L21 MnCo2Al by vdW-DF2 -> magnetic moment 1.00 μ_B/atom [measured: saturation moment per atom 0.99 μB (polycrystal, 5 K, SQUID magnetometry)]
monoclinic PbYbF5 in C2/c, No. 15 by DFT (r2SCAN) -> magnetic moment 0.14 μ_B/atom
trigonal KMnNpCl6 in P-31c, No. 163 by r2SCAN+U -> magnetic moment 0.00 μ_B/atom
orthorhombic Cu2NpRuO8 in Cmmm, No. 65 by r2SCAN+U -> magnetic moment 0.08 μ_B/atom
cubic Cs4Mn3InCl12 in Im-3m, No. 229 by r2SCAN+U+rVV10 -> magnetic moment 0.00 μ_B/atom
cubic RbKMnF6 in F-43m, No. 216, tetrahedral magnetic structure by hybrid DFT (HSE06) -> magnetic moment 0.00 μ_B/atom
orthorhombic RbBa2USe5 in Immm, No. 71 by r2SCAN+rVV10 -> magnetic moment 0.00 μ_B/atom
trigonal PrAl2Si2 in P-3m1, No. 164, (10-11) face, thickness t = 6.4 Å by PBEsol+SOC -> magnetic moment 0.47 μ_B/atom
cubic YCu3Ni4O12 in Im-3, No. 204 by r2SCAN+U -> magnetic moment 0.20 μ_B/atom
monoclinic Hg3O(AsO4) in P21/c, No. 14 by DFT (r2SCAN) -> magnetic moment 0.00 μ_B/atom
tetragonal Ti4IrZn3 in P4/mmm, No. 123 by DFT (r2SCAN) -> magnetic moment 0.00 μ_B/atom
monoclinic SrMo2O6 in C2/m, No. 12 by DFT (r2SCAN) -> magnetic moment 0.00 μ_B/atom
hexagonal NaTaW2Si6N12 in P63/mcm, No. 193 by DFT (r2SCAN) -> magnetic moment 0.00 μ_B/atom
triclinic Co2Ni2PdPt5Cu6 in P1, No. 1 by DFT-PBEsol -> magnetic moment 0.30 μ_B/atom
rhombohedral VSTe in R-3m, No. 166 by PBEsol+SOC (remark: doubtful) -> magnetic moment 0.35 μ_B/atom
Pt5Ge4 in I4/m by DFT-PBEsol -> magnetic moment 0.00 μ_B/atom